ordered Cd<sub>0.5</sub>Zn<sub>0.5</sub>Te (110) surface (I-42d, tetragonal), 4.5 Å thick film
functional: HSE06@PBE
calculated direct band gap: 2.909 eV

BGaP<sub>2</sub> (P3m1, trigonal)
functional: HSE06@PBE
calculated direct band gap: 1.851 eV

CdMg<sub>3</sub>O<sub>8</sub>Zn<sub>4</sub> (Pm, monoclinic)
functional: PBE0@PBE
calculated direct band gap: 3.658 eV

ZrSiC2 (R3m), +2.25% uniaxial strain along [0001]
functional: PBEsol+SOC
calculated direct band gap: 0.874 eV

thiogallate-type cadmium aluminum selenide
functional: PBEsol+D3(BJ)
calculated direct band gap: 2.024 eV
experiment: band gap = 3.08 eV (13 K, optical energy gap)

cubic lanthanum aluminate (Pm-3m, cubic), -1% biaxial strain parallel to (111)
functional: HSE06@PBE
calculated direct band gap: 5.306 eV
experiment: unstrained LaAlO3 (perovskite, R-3c): band gap = 5.6 eV

rock-salt barium selenide (Fm-3m, cubic), -1.5% [110] uniaxial strain, lateral dimensions fixed
functional: PBEsol+SOC
calculated direct band gap: 1.748 eV
experiment: unstrained BaSe (NaCl type, Fm-3m): smallest direct gap = 3.66 eV (single crystal, 2 K, direct gap at X point)

zinc-blende beryllium selenide (F-43m, cubic), -2.4% [110] uniaxial strain
functional: SCAN
calculated direct band gap: 4.894 eV
experiment: unstrained BeSe (zincblende, F-43m): smallest direct gap = 5.5 eV (direct gap at zone centre)

ordered Ba<sub>0.5</sub>Sr<sub>0.5</sub>F<sub>2</sub> (P4/mmm, tetragonal), -1% biaxial strain parallel to (100)
functional: DFT-HSE06
calculated direct band gap: 8.623 eV

c-boron arsenide, under an applied pressure of 12 GPa
functional: GW (G0W0@PBEsol)
calculated direct band gap: 4.218 eV
experiment: BAs (zinc blende, F-43m) at ambient pressure: smallest direct gap = 4.12 eV (300 K, spectroscopic ellipsometry)

BGaPSb (P3m1, trigonal)
functional: GW (G0W0@PBEsol)
calculated direct band gap: 1.516 eV

T2-Al<sub>2</sub>C<sub>2</sub>Mg (P-3m1, trigonal)
functional: GW (G0W0@LDA)
calculated direct band gap: 3.834 eV